Formula & Symmetry & System & Functional & Remark & Result & experiment \\
\hline
monoclinic O6SnSr2Zr & P21/c & - & DFT-r2SCAN & - & mean onsite force constant of the strontium atoms 105 N/m; mean onsite force constant of the zirconium atoms 375 N/m; mean onsite force constant of the tin atoms 435 N/m; mean onsite force constant of the oxygen atoms 180 N/m & - \\
hafnium zirconate (HfZrO4) & I41/a & - & BLYP & - & mean atomic volume 12 Å3/atom & - \\
CaBiSc2O6 & R3 & - & DFT-r2SCAN & - & Bi quadrupolar coupling magnitude 51.0 MHz; position of the highest-frequency peak in the bismuth NQR spectrum 8.50 MHz & - \\
trigonal CsFeIO6 & P312 & at 5 GPa & DFT-r2SCAN & - & mean atomic volume 15 Å3/atom & - \\
monoclinic C12H20Cl2N2O2Pd & P21 & - & r2SCAN+rVV10 shifted to the HSE06 gap & - & direct absorption onset at α = 1 μm⁻¹ 3.66 eV; calculated E_onset − E_g 0.00 eV; direct absorption onset at α = 10 μm⁻¹ 3.87 eV; α at 589 nm (direct transitions only) 0.00 per μm; ideal solar conversion efficiency of a 0.5 micron thick PV cell without phonon-assisted absorption 0.6 % & - \\
(10-10) rhombohedral LiS2Sn surface & R-3m & 5.4 Å film & DFT-r2SCAN & doubtful & workfunction 4.9 eV & - \\
parawollastonite (monocalcium silicate) & P21/c & O interstitial (O_{i}) & r2SCAN with HSE06 band edges & - & charge-state transition level (-1/-2) referenced to the VBM 3.60 eV; charge-state transition level (-1/-2) under the CBM 3.11 eV & - \\
orthorhombic PdRu2Sc8 & Imm2 & - & DFT-r2SCAN & metallic, and in good metals electrons carry most of the heat & B/G 4.25; longitudinal speed of sound 4.82 km s⁻¹; transverse speed of sound 2.04 km s⁻¹; mean acoustic wave velocity 2.31 km s⁻¹; Debye characteristic temperature 252 K; minimum lattice thermal conductivity 0.66 W/(m K) & - \\
orthorhombic scandium chromite (ScCrO3) & Pnma & - & r2SCAN+U & - & E above hull 23 meV per atom; crystal density 4.83 g/cc & - \\
IrPdCuAl & F-43m & -1% uniaxial strain along [110] & DFT-PBEsol & - & mean atomic volume 13 Å3/atom & - \\
tetragonal CaGaSn2 & I4/mmm & - & DFT-r2SCAN & - & free-carrier plasma frequency 6.91 eV; RMS Fermi velocity 10.4 ×10⁵ m/s; interconnect figure of merit ρλ 11.1 ×10⁻¹⁶ Ω m²; lowest free-carrier plasma energy 6.32 eV; highest plasma frequency ω_p in any direction 7.19 eV; best-axis ρλ 10.5 ×10⁻¹⁶ Ω m² & - \\
Sn4As3 & R-3m & - & r2SCAN+rVV10 & - & formation energy from the elements -0.1 eV atom⁻¹ & - \\
orthorhombic Mn3Pd2Pt3 & Cmmm & - & DFT-r2SCAN & - & density of states at the Fermi energy 0.48 per eV per atom & - \\
La3Cu4Sn4 & Immm & - & DFT-r2SCAN & - & free-carrier plasma frequency 2.77 eV; RMS Fermi velocity 5.28 ×10⁵ m/s; interconnect figure of merit ρλ 35.2 ×10⁻¹⁶ Ω m²; lowest free-carrier plasma energy 2.39 eV; highest plasma frequency ω_p in any direction 3.38 eV; best-axis ρλ 24.4 ×10⁻¹⁶ Ω m² & - \\
η-Cu2In & - & - & DFT-r2SCAN & - & length of lattice vector a 4.416 angstrom; lattice constant c 5.297 angstrom; crystal density 8.980 g/cc; mean NN distance 2.583 angstrom; smallest separation between any copper atom and another atom 2.550 angstrom & a = 4.294, c = 5.233 Å (powder X-ray diffraction) \\
tetragonal CdHgSe2 & P4/mmm & 1 + 1 superlattice & DFT-r2SCAN & - & mean atomic volume 23 Å3/atom & - \\
tetragonal RuZn2Zr2 & I4/mmm & - & DFT-PBEsol & - & single-crystal elastic constant C33 183.5 GPa; single-crystal elastic constant C44 16.02 GPa; direction-averaged Drude plasma frequency 3.025 eV; in-plane Drude plasma frequency 3.269 eV; unscreened plasma frequency along c 2.463 eV; product of resistivity and electron mean free path, averaged over directions 18.57 10⁻¹⁶ Ω m² & - \\
hexagonal Ge2Ni3Ti & P63/mmc & - & DFT-r2SCAN & - & closest Ni–Ge contact distance 2.33 angstrom; closest Ti–Ni contact distance 2.65 angstrom & - \\
orthorhombic BeTe2Zn & Pmn21 & Al substituting for Be (AlBe), in the growth that favours it most & r2SCAN+rVV10 with HSE06 band edges & - & ΔH_f (E_F = E_VBM + E_g/2) 0.63 eV & - \\
monoclinic Co7Sn3 & C2/m & - & DFT-HSE06 & - & calculated band gap E_g 0.0 eV & - \\
Sb2S3 (100) covered by Pt (100), lattice match 2 & - & - & r2SCAN+rVV10 with HSE06 band edges & this method failed a lab check: a barrier's change between two metals on one substrate & n-type Schottky barrier 1.30 eV; p-type Schottky barrier 0.486 eV & Pt on Sb2S3: Schottky barrier for electrons 0.59 eV (n-type, chemically deposited polycrystalline film, measured at 1 MHz) \\
(010) orthorhombic Au3Tm surface & Pmmn & TmAu-terminated, with 2 Au beneath and, on the other side, terminated by 2 Au, with TmAu beneath & DFT-r2SCAN & - & average surface energy of the two slab faces 1.22 J/m^2; directionally averaged mean tensile surface stress f 0.9 N/m & - \\
monoclinic As2Ba6I3Sb & C2/m & - & r2SCAN+rVV10 & - & formation energy from the elements -1.7 eV atom⁻¹ & - \\
hexagonal Fe3Ni13 & P-6m2 & - & DFT-r2SCAN & - & bulk modulus B_0 211 GPa & - \\